First-principles data

Formula; Symmetry; Case; Functional; Remark; Result; measured
Sn2SiGe3; Imm2; -; SevenNet-l3i5 (machine-learned potential); -; min. optical phonon freq. at Γ (imag. as negative) 46.70 cm⁻¹; -
InGaTe₂; R3m; (0001) slab; DFT-r2SCAN; -; E_surf 0.0 J/m2; -
CaZnSn; P6₃mc; -; PBEsol+SOC; -; electrical resistivity at 300 K 27 μΩ-cm; -
BaZn₃Al₂; P6/mmm; spin-orbit: if heavy; phonons alone in r2SCAN, at 300 K; -; "intrinsic (phonon-limited) resistivity ρ at 300 K 22.10 μΩ-cm; electron mean free path λ at 300 K (r2SCAN, with any SOC correction) 9.1 nm"; -
NaAgGa2O4; P21; (001) surface; DFT-r2SCAN; -; E_surf 1.1 J/m2; -
La₃Mg₃Ir₂Au; P6̄2m; -; DFT-r2SCAN; -; "hyperbolic bandwidth 0.00 eV; interband ε2 averaged over 800–2500 nm 41"; -
NH₄CaCl₃; Pmc2₁; -; derived from diffusion Monte Carlo on cohesion (with LDA's fixed nodes) and from the RPA on formation and cohesion (on r2SCAN's orbitals); -; RPA underbinding in the cohesive energy 0.19 eV/atom; -
crystalline Nb3AlN4 on amorphous HfO2 with 2 O/nm² between them; -; -; r2SCAN with HSE06 band edges; "a learned potential made the glass; doubtful"; Schottky barrier height for holes 3.997 eV; -
K₂UO₂S₂; C2/m; -; r2SCAN shifted to the HSE06 gap; -; "calculated blueshift of the absorption onset from the bandgap 0.06 eV; energy at which direct absorption first reaches 10 per micrometre 2.81 eV; absorption coefficient at 589 nm from direct transitions 0.00 per μm; limiting efficiency of a 0.5-micrometre-thick solar cell based on the direct absorption spectrum 8.2 %"; -
body-centered cubic Ta; -; -; DFT-r2SCAN; -; "unscreened Drude ħω_p 8.85 eV; lowest plasmon frequency 21.90 eV; −Re(ε)/Im(ε) at a wavelength of 633 nm 0.74; solar absorptance at zero transmittance 32 %; T_vis of a 10 nm film 48 %; interband ε2 averaged over 800–2500 nm 5.1"; plasma energy 7.2 eV (295 K, Drude fit)
URuGa₅; P4/mmm; +2.4% shear, axes [110] and [001]; DFT-r2SCAN; not the ground state; "electronic DOS in a window of about ±0.2 eV centered on the Fermi energy 0.500 states/eV per atom; spin polarisation near the Fermi level 22.99 %; maximum local spin moment 2.188 μB"; -
GdPSeS3; P21/m; -; r2SCAN+rVV10; -; "energy above the convex hull 11 meV/atom; cohesive energy per atom 4.45 eV/atom; D_calc 4.19 g/cm3"; -
NbCr2MnO8; Cm; -; HSE03; -; net spin moment 0.7 μB/atom; -
Sb₂O(SO₄)₂; P4₁2₁2; -; DFT-r2SCAN; -; "frequency of the most intense IR-active phonon 1053 cm⁻¹; intensity of the strongest infrared line 2052 km/mol; ΣI_IR 11713 km/mol; ωLO,max 1220 cm⁻¹"; -
Al₄AsSb₃; P3m1; -; DFT-HSE06; -; calculated band-gap energy 0.9 eV; -
C₁₆H₁₆O₅; P2₁; -; r2SCAN+rVV10; -; "mean atoms-in-molecules (AIM) charge on C 0.25 e; mean atoms-in-molecules (AIM) charge on H 0.12 e; mean atoms-in-molecules (AIM) charge on O -1.20 e"; -
Y5Mg24; I-43m; -; DFT-r2SCAN; -; "per-axis rms displacement of Y atoms from equilibrium at 298 K 0.101 angstrom; per-axis rms displacement of Mg atoms from equilibrium at 298 K 0.123 angstrom"; -
Li₂ZnGeO₄; Pmn2₁; T/K = 300; DFT-r2SCAN; -; "phonon frequency below which 50% of the heat is carried for a grain size of 100 nm 94 cm⁻¹; phonon frequency below which 90% of the heat is carried for a grain size of 100 nm 249 cm⁻¹"; -
Ta₄Pd₃Te₁₆; C2/m; -; r2SCAN+rVV10; -; "5p orbital population per Te atom (occupied states) 4.1; barycentre of the filled part of the Te 5p band referenced to the Fermi energy -3.17 eV"; -
Mg₂NiCu₅; P4/mmm; -; DFT-r2SCAN; -; bulk resistivity times mean free path along the axis where the product is largest 8.86 ×10⁻¹⁶ Ω m²; -
SrCa2LaTe4; P2/m; -; r2SCAN+rVV10; -; "unsigned quadrupole coupling constant (QCC) of La 3.51 MHz; frequency of the uppermost La NQR line 0.721 MHz"; -
Ba₃SrNb₂O₉; P6₃/mmc; -; DFT-r2SCAN; -; "strontium electric field gradient (Vzz) -10.6 ×10²¹ V/m²; quadrupole asymmetry parameter for strontium 0.00; unsigned quadrupole coupling constant (QCC) of Sr 78.1 MHz; frequency of the uppermost Sr NQR line 13.0 MHz; niobium electric field gradient (Vzz) 5.63 ×10²¹ V/m²; quadrupole asymmetry parameter for niobium 0.00"; -
Ba₃MgU₂O₉; P3̄m1; -; r2SCAN+U; -; "average Bader volume per Ba atom 23.5 Å3; average Bader volume per Mg atom 4.8 Å3; average Bader volume per U atom 14.7 Å3; average Bader volume per O atom 14.5 Å3"; -
C₁₈H₁₂CuKN₂O₂; P1̄; -; r2SCAN+rVV10; -; "2p orbital population per O atom (occupied states) 4.8; oxygen 2p band centre (filled states only, valence band top at zero) -4.23 eV; 2p orbital population per N atom (occupied states) 3.3; nitrogen 2p band centre (filled states only, valence band top at zero) -5.76 eV; 1s orbital population per H atom (occupied states) 0.6; hydrogen 1s band centre (filled states only, valence band top at zero) -6.90 eV"; -